| Compound | Space group | Case | Method | Remark | Result | measured |
|---|---|---|---|---|---|---|
| tetragonal SrNiGe2Si | I4mm | - | DFT (r2SCAN) | - | permittivity at 633 nm (ε1) 2.6; permittivity at 633 nm (ε2) 15 | - |
| tetragonal FeCo5Ni2 | I4/mmm | - | PBEsol+SOC | - | density of states within about 0.2 eV of the Fermi level 1.191 states/eV per atom; largest spin moment on one atom 2.564 μB; largest orbital moment on one atom, in size 0.081 μB | - |
| tetragonal NaCuRhF6 | P42nm | - | r²SCAN+U | - | formation energy -2.11 eV per atom | - |
| orthorhombic MnFe5 | Cmmm | - | DFT (r2SCAN) | - | volume 12.3 Å³ per atom | - |
| triclinic Bi2CuF12 | P-1 | - | r²SCAN+U+rVV10 | - | sizes of spin moments (with spin-orbit coupling, Cu) 0.82 μB | - |
| triclinic AsSO5 | P-1 | - | r²SCAN shifted to the HSE06 gap | - | refractive index at long wavelengths 1.97; electronic permittivity 3.86; refractive index at 589 nm 2.05; birefringence at long wavelengths 0.267; birefringence at 589 nm 0.366; Abbe number 13 | - |
| triclinic Ni8PtSi3 | P-1 | pair in the middle configuration | r²SCAN+SOC | doubtful: it includes the strain energy of another functional's geometry | interaction energy of the pair (negative for attraction) -0.364 eV | - |
| monoclinic USe2Br2 | C2/m | - | r²SCAN+rVV10 | - | field gradient Vzz (Br) -10.3 ×10²¹ V/m²; field gradient's asymmetry (Br) 0.72; quadrupole coupling size (Br) 76.8 MHz; highest NQR line (Br) 41.6 MHz | - |
| monoclinic C11H8Cl2N2OZn | C2/c | - | r²SCAN+rVV10 shifted to the HSE06 gap | - | onset of direct absorption at 1 per μm 4.27 eV; calculated onset above band gap 0.12 eV; onset of direct absorption at 10 per μm 4.76 eV; direct absorption at 589 nm 0.00 per μm; efficiency of an ideal solar cell 0.5 μm thick by direct absorption 0.0 % | - |
| rhombohedral ScIn3Si4O14 | R-3m | - | DFT (r2SCAN) | - | elastic Debye temperature 719.8 K | - |
| β′-TaRu | - | (100) in-plane biaxial strain of +1% | hybrid DFT (HSE06) | - | calculated band gap 0.00 eV | - |
| Fe5GeB2 | I4/mcm | - | PBEsol+DMFT at 600 K with a fixed double counting | - | magnetic ions' share of the states at the poorer edge of the gap by DMFT, taken as 0 if there is no gap or a wide band sets it 0.00 %; mean lasting moment of the Fe atoms by DMFT 1.14 μB | - |
| Pd5In | C2/m | - | DFT (r2SCAN) | - | unscreened plasma energy of free electrons 4.89 eV; least unscreened plasma energy over polarisations 4.21 eV; plasmonic quality −ε1/ε2 at 633 nm 0.52; sunlight absorbed by an opaque piece 33 %; daylight through a 10 nm film 27 %; width of hyperbolic range 0.00 eV | - |
| monoclinic In2Te2Se | Cc | Mg dopant on an In site (MgIn), 4a position (0, 0.09, 0), optimal growth conditions for forming this defect | r²SCAN+rVV10 with HSE06 band edges | - | formation energy with Fermi level in mid gap 0.83 eV | - |
| monoclinic nickel diphosphide | - | (001) surface, top layer P, then Ni | DFT (r2SCAN) | - | surface energy 1.89 J/m² | - |
| cubic SrPd4F12 | Im-3 | - | DFT (r2SCAN) | - | nearest neighbours (Pd–F) 2.08 Å; nearest neighbours (Sr–F) 2.66 Å | - |
| monoclinic CuCdAlS3 | Cm | - | r²SCAN+rVV10 | - | formation energy -0.88 eV per atom | - |
| Pd5Ag2Cu2Sn3 | Imm2 | -2.4% uniaxial strain along [001] | PET-OMat-S (machine-learned potential) | - | energy relative to the unstrained cell 1.709 meV/atom; uniaxial stress, positive in tension -1.275 GPa | - |
| In2TeS5 | P1 | - | WC | - | volume 27.5 Å³ per atom | - |
| triclinic MgZrV2O6 | P1 | - | r²SCAN+U | - | bulk over shear modulus 2.20; longitudinal sound speed 7.90 km/s; transverse sound speed 4.20 km/s; mean sound speed 4.69 km/s; Debye temperature 632 K; minimum lattice thermal conductivity 1.9 W/(m K) | - |
| monoclinic NbW4Mo | C2/m | -3% uniaxial strain parallel to [010] | DFT (r2SCAN) | - | lowest optical phonon at the zone centre (negative if imaginary) 141.3 cm⁻¹ | - |
| BiMn7O12 | Im-3 | - | DFT (r2SCAN) | - | states at Fermi level with spin-orbit coupling 0.16 per eV per atom | - |
| triclinic C9H12ClN | P-1 | - | r²SCAN+rVV10 | - | volume 9.5 Å³ per atom | volume = 9.92 Å³/atom (173 K, diffraction) |
| La2OTe2 | Ibam | holes | r²SCAN+SOC | The undoped crystal's own electrons and holes change the coefficient by 10 μV/K or more up to 10¹⁸ per cm³ at 600 K and up to 10¹⁹ at 900 K, and the second set's often at heavier doping and lower temperature too. Those values, of which some even have their sign reversed, hang on the gap, and on giving electrons and holes the same relaxation time. r2SCAN usually makes a gap too narrow. HSE06 gives these bands a gap of 0.59 eV | Seebeck coefficient at 300 K (doping 1e+18 per cm³) 398 μV/K; Seebeck coefficient at 300 K (doping 1e+19 per cm³) 209 μV/K; Seebeck coefficient at 300 K (doping 1e+20 per cm³) 71 μV/K; Seebeck coefficient at 300 K (doping 1e+21 per cm³) 29 μV/K | - |
| rhombohedral Ba4MgSe5 | R-3m | - | SevenNet-l3i5 (machine-learned potential) | - | volume 33.4 Å³ per atom | - |
| tetragonal KLaTe4 | P4/nbm | - | PBEsol+SOC | - | calculated smallest direct gap 0.953 eV | - |
| monoclinic Cs2AsSe2 | C2/m | - | HSE06+D3 | - | calculated least direct gap 2.28 eV; density 4.51 g/cm³ | - |
| orthorhombic ScCoRu | Imma | - | DFT (r2SCAN) | - | quadrupole coupling size (Co) 17.0 MHz; highest NQR line (Co) 3.33 MHz; field gradient Vzz (Ru) -2.02 ×10²¹ V/m²; field gradient's asymmetry (Ru) 0.95; quadrupole coupling size (Ru) 22.5 MHz; highest NQR line (Ru) 6.00 MHz | - |
| rhombohedral BaHfAs2 | R-3m | (11-20) surface, slab thickness = 10.0 Å | HISS+SOC | - | surface ionization energy 3.53 eV | - |
| trigonal Zr4CSb2P | P-3m1 | - | DFT (r2SCAN) | - | field gradient's asymmetry (P) 0.00 | - |
| K2ZnF4 | I4/mmm | at 300 K | DFT (r2SCAN) | - | cubic forces at classical thermal displacements percent of harmonic 27; four phonon percent of heat carrying phonons scattering 20; tunnelling percent of conductivity 16 | - |
| monoclinic Rb2Cu2MnTe4 | C2/m | - | r²SCAN+rVV10 | - | electrons per atom (filled shells, Rb 4p) 6.0; band centre from the Fermi level (filled shells, Rb 4p) -11.39 eV; electrons per atom (filled shells, Cu 3d) 9.7; band centre from the Fermi level (filled shells, Cu 3d) -2.74 eV; electrons per atom (filled shells, Mn 3d) 5.5; band centre from the Fermi level (filled shells, Mn 3d) -3.20 eV | - |